First-principles data

Compound & Space group & Case & Functional & Volume [Å³ per atom] & measured \\
\hline
NiAs-type SnIr & - & +0.8% isotropic strain within the (0001) plane & DFT (r2SCAN) & 19.6 & unstrained SnIr (P63/mmc): volume 19.05 Å³/atom (diffraction) \\
Mg2Si & Fm-3m & - & PET-OMat-S (machine-learned potential) & 21.5 & volume 21.22 Å³/atom (diffraction) \\
Bi2Ir & Pbcn, no. 60 & - & DFT (r2SCAN) & 25.8 & - \\
VO$_{5}$P & P4/n & - & DFT (r2SCAN) & 11.4 & VO5P (Pnma): volume 11.87 Å³/atom (diffraction) \\
FrMgF3 & Pm-3m & - & DFT (r2SCAN) & 15.5 & - \\
yttrium copper silicide (Y$_{2}$CuSi$_{3}$) & Imm2 & - & DFT (PBEsol) & 18.2 & - \\
ordered Hf$_{0.75}$Zr$_{0.25}$C & Pm$\bar{3}$m & - & DFT (PBE) & 12.7 & - \\
Ta-Ni-Pt compound TaNiPt & Pbcm & - & DFT (r2SCAN) & 14.7 & - \\
K2PtAt6 & Fm-3m & - & r2SCAN+rVV10 & 41.1 & - \\
rock-salt TaC & - & - & DFT (PBE) & 11.2 & volume 11.04 Å³/atom (diffraction) \\
osmium telluride (OsTe$_{2}$) & Pa$\bar{3}$ & - & DFT (PBE) & 22.8 & volume 21.81 Å³/atom (diffraction) \\
lutetium chromium boride (LuCrB$_{4}$) & Pbam & - & DFT (r2SCAN) & 9.4 & - \\
lithium manganese oxide (LiMnO$_{2}$) & Cmc2$_{1}$ & - & r2SCAN+U+rVV10 & 9.9 & LiMnO2 (Pmmn): volume 9.23 Å³/atom (diffraction) \\
LiIS$_{3}$ & P6$_{3}$ & - & PBEsol+D3 & 31.2 & - \\
TlLaTeSe & P3m1 & - & r2SCAN+rVV10 & 34.9 & - \\
NaSrLaBr6 & P3 & - & DFT (r2SCAN) & 29.4 & - \\
antifluorite SnMg$_{2}$ & Fm$\bar{3}$m & under 0.5 GPa pressure & MACE-MPA-0 (machine-learned potential) & 25.6 & SnMg2 (Fm-3m) at ambient pressure: volume 25.73 Å³/atom (diffraction) \\
Ag6Al2Si2O9 & P1 & - & DFT (r2SCAN) & 14.1 & - \\
Ga$_{3}$NP$_{2}$ & P3m1 & - & DFT (PBEsol) & 17.1 & - \\
RbK2Hg3 & Cmcm & - & r2SCAN+rVV10 & 38.7 & - \\
bismuth iridium telluride (BiIrTe) & P2$_{1}$/c & - & r2SCAN+rVV10 & 24.3 & - \\
A15 CoV$_{3}$ & - & - & DFT (PBEsol) & 12.1 & - \\
Sr4CoFeN4 & Cm & - & DFT (r2SCAN) & 18.1 & - \\
AuCu3-type Sn$_{3}$Pr & - & - & DFT (r2SCAN) & 27.3 & volume 26.22 Å³/atom (diffraction) \\
LaLiOI$_{2}$ & P4/nmm & - & r2SCAN+D4 & 28.1 & - \\
rubidium barium iodide (RbBaI$_{3}$) & Cmcm & - & DFT (r2SCAN) & 50.4 & - \\
W-Cu compound W$_{3}$Cu & Pm$\bar{3}$m & - & revPBE & 15.4 & - \\
La-Cu-Ga compound LaCuGa$_{2}$ & Cmcm & without spin polarization & r2SCAN+rVV10 & 19.3 & - \\
BaNH & R3m & - & DFT (r2SCAN) & 17.3 & - \\
Cu2OF2 & C2/c & - & DFT (r2SCAN) & 11.1 & - \\
CuAl2-type Ta2Ni & I4/mcm & - & DFT (PBE) & 15.7 & volume 15.69 Å³/atom (diffraction) \\
HfClF$_{3}$ & Pnma & - & DFT (r2SCAN) & 13.3 & - \\